DFT results

According to PBEsol+DMFT, the LiRuO3 (11-20) surface (R3c) (d_slab = 7.5 Å) has a Sommerfeld coefficient γ of 8.450 mJ/(mol K²).

According to r²SCAN, Y6SbP2Se3 (C2/m) has an energy above hull (E_hull) of 25 meV atom⁻¹, an energy of cohesion of 5.39 eV atom⁻¹, an electronic density of states at the Fermi level N(E_F) of 0.31 per eV per atom, a Sommerfeld parameter γ from the bare DOS at E_F of 8.9 mJ/(mol K²), a density ρ of 5.35 g/cc and an energy of formation including the spin-orbit interaction of -1.917 eV atom⁻¹.

According to r²SCAN, TlLaO (P4/nmm) has an energy above hull (E_hull) of 0.0 meV atom⁻¹, an energy of cohesion of 5.21 eV atom⁻¹, an electronic density of states at the Fermi level N(E_F) of 0.43 per eV per atom, a Sommerfeld parameter γ from the bare DOS at E_F of 3.00 mJ/(mol K²), a density ρ of 8.30 g/cc and an energy of formation including the spin-orbit interaction of -2.293 eV atom⁻¹.

According to PET-OMAD-S (machine-learned potential), NiAl (C2/m) has a wavenumber of the lowest-lying optical phonon at the Brillouin zone centre (negative if imaginary) of 146.9 1/cm, a mean coefficient of linear thermal expansion at T = 300 K of 11.93 ppm/K, an average Grüneisen parameter at 300 K of 1.772, a C_P(T = 300 K) of 45.12 J/(mol K) and an absolute entropy at 298.15 K of 49.68 J/(mol K). In experiments on NiAl (CsCl type, Pm-3m), the standard entropy is 12.93 cal/(mol K) (298 K). In experiments on NiAl (Pm-3m), the linear thermal expansion coefficient is 14.5 10⁻⁶/K (mean up to 600 C) and the heat capacity is 45.9 J/(mol K) (300 K).

At the r²SCAN level, CoSn3 (Cmce) shows an energy above hull (E_hull) of 91 meV atom⁻¹, an energy of cohesion of 3.54 eV atom⁻¹, an electronic density of states at the Fermi level N(E_F) of 0.31 per eV per atom, a Sommerfeld parameter γ from the bare DOS at E_F of 2.92 mJ/(mol K²), a density ρ of 8.16 g/cc and an energy of formation including the spin-orbit interaction of 0.095 eV atom⁻¹.

At the PBEsol+DMFT level, Cu3Pb3Se5Te (P3m1) (constrained to the Sn3Pb3Se5Te lattice) shows a Sommerfeld coefficient γ of 27.85 mJ/(mol K²).

At the r²SCAN level, MnCo3 (Immm) shows an energy above hull (E_hull) of 0.0 meV atom⁻¹, an energy of cohesion of 4.47 eV atom⁻¹, an electronic density of states at the Fermi level N(E_F) of 0.51 per eV per atom, a Sommerfeld parameter γ from the bare DOS at E_F of 4.76 mJ/(mol K²) and a density ρ of 8.33 g/cc.

At the r²SCAN level, Mg3Cu13 (P4mm) shows an energy above hull (E_hull) of 49 meV atom⁻¹, an energy of cohesion of 3.51 eV atom⁻¹, an electronic density of states at the Fermi level N(E_F) of 0.25 per eV per atom, a Sommerfeld parameter γ from the bare DOS at E_F of 9.4 mJ/(mol K²) and a density ρ of 7.45 g/cc.

At the r²SCAN level, TiRuIrAl (F-43m) shows a vibrational entropy at 50 K of 4.4 J/(mol K), a vibrational entropy at 100 K of 23.6 J/(mol K), a vibrational entropy at 200 K of 67.2 J/(mol K), a vibrational entropy at 298 K of 100.8 J/(mol K), a vibrational entropy at 600 K of 166.0 J/(mol K) and a vibrational entropy at 1000 K of 216.0 J/(mol K).

According to PBEsol+DMFT, omega-phase Ti (-0.5% uniaxial deformation along [0001]) has a Sommerfeld coefficient γ of 2.230 mJ/(mol K²). In the lab, unstrained Ti (α (hcp), P63/mmc) shows a Sommerfeld coefficient of 3.45 mJ/(mol K²).

According to PBEsol+DMFT, VMoNbS6 (Cm) has a Sommerfeld coefficient γ of 7.821 mJ/(mol K²).

At the r²SCAN level, LaY3S4 (Cmmm) shows an energy above hull (E_hull) of 14 meV atom⁻¹, an energy of cohesion of 5.81 eV atom⁻¹, an electronic density of states at the Fermi level N(E_F) of 0.46 per eV per atom, a Sommerfeld parameter γ from the bare DOS at E_F of 8.64 mJ/(mol K²) and a density ρ of 4.99 g/cc.